scandium copper silicide (ScCuSi) (P21/m) by r²SCAN → DOS at the Fermi level 0.13 per eV per atom
CsRb(SH)(SeH) (Pm) by HSE06 → calculated energy band gap 3.85 eV
C7H10F6O4 (C2/c) by HSE06 → calculated smallest direct band-gap energy Eg,dir 8.12 eV, calculated band gap with SOC 8.12 eV
Li-Pt compound LiPt (P-6m2) by GGA-PBEsol → atomic volume 13.5 Å^3/atom; vs lab value: volume = 13.62 Å³/atom (diffraction)
Rb2PaNp3O12 (P-1) by r2SCAN+U → Rb 4p PDOS per atom integrated over occupied states 6.0, mean energy of the filled rubidium 4p states measured from the valence band edge -10.23 eV, Pa 6d PDOS per atom integrated over occupied states 1.5, mean energy of the filled protactinium 6d states measured from the valence band edge -3.59 eV, Pa 5f PDOS per atom integrated over occupied states 1.5, mean energy of the filled protactinium 5f states measured from the valence band edge -2.27 eV
C9H11BrN2O3 (P-1) by r2SCAN+rVV10 → closest H–N contact distance 1.01 Å, closest H–O contact distance 1.01 Å, closest C–H contact distance 1.08 Å, closest C–O contact distance 1.22 Å, closest C–N contact distance 1.34 Å, shortest C–C bond length 1.38 Å
glassy 67.5HfO2·16.6Al2O3·15.9La2O3 by r2SCAN with HSE06's shift (remark: a learned potential made the glass) → calculated optical band gap Eg from the Tauc plot 5.570 eV, refractive index at 633 nm 2.001
W3BC (Cmcm) by r²SCAN → incompressibility 354 GPa
yttrium gallium sulfide (Y2GaS) (Cmcm) by r²SCAN → plasma frequency ωp 3.23 eV, square root of the mean-square Fermi velocity 4.85 ×10⁵ m/s, ρλ 23.8 ×10⁻¹⁶ Ω m², smallest intraband plasma frequency 2.63 eV, Drude plasma energy (maximum over directions) 4.08 eV, resistivity scaling figure of merit ρλ for the best axis 15.4 ×10⁻¹⁶ Ω m²
manganese cobalt silicide (MnCo3Si4) (R3) by r²SCAN → heat of formation -0.41 eV/atom
wurtzite AlN, complex of magnesium incorporated on the aluminum sublattice and zinc incorporated on the aluminum sublattice by HSE06 (remark: another spin is within 0.1 eV) → magnetic moment (q = +1) 3 μB
MnFe4Si3 (Amm2) by r²SCAN → plasma frequency ωp 3.36 eV, square root of the mean-square Fermi velocity 2.91 ×10⁵ m/s, ρλ 15.9 ×10⁻¹⁶ Ω m², smallest intraband plasma frequency 2.77 eV, Drude plasma energy (maximum over directions) 4.21 eV, resistivity scaling figure of merit ρλ for the best axis 9.34 ×10⁻¹⁶ Ω m²